Calculated properties

With HSE06, we obtain for tetragonal RaGa₂Te₄ in I422, No. 97 a computed smallest direct gap of 1.64 eV, a computed band gap including spin-orbit coupling of 1.01 eV and a computed minimum direct band gap with spin-orbit coupling of 1.61 eV.

With HSE06, we obtain for rhombohedral Ga₂AlCrO₆ in R3, No. 146 a computed smallest direct gap of 5.28 eV.

Calculations on tetragonal lanthanum copper oxysulfide in P4/nmm, No. 129 (geometry optimized with r2SCAN) with HISS yield a computed smallest direct gap of 3.39 eV. When it is measured, the band gap is 3.1 eV (ZrCuSiAs type).

Calculations on monoclinic K₂ScCrO₄ in P2/m, No. 10 with HSE06 yield a computed smallest direct gap of 4.70 eV.

Calculations on rhombohedral YFeF₆ in R-3, No. 148 with r2SCAN+U yield a computed smallest direct gap of 4.26 eV.

With HSE06, we obtain for tetragonal MgFeVO₄ in P4₁, No. 76 a computed smallest direct gap of 2.03 eV.

With B3LYP, we obtain for chalcopyrite CuAlS2 in I-42d a computed smallest direct gap of 3.36 eV. In experiments on it, the band gap is 3.49 eV (300 K, optical).

Calculations on triclinic Mg₃V₄(PO₄)₆ in P-1, No. 2 with HSE06 yield a computed smallest direct gap of 3.28 eV.

With HSEsol, we obtain for K2NiF4-type SRO214 a computed smallest direct gap of 1.58 eV.

Calculations on K2NiF4-type dicalcium germanate in I4/mmm, No. 139 with HSE06 yield a computed smallest direct gap of 5.70 eV.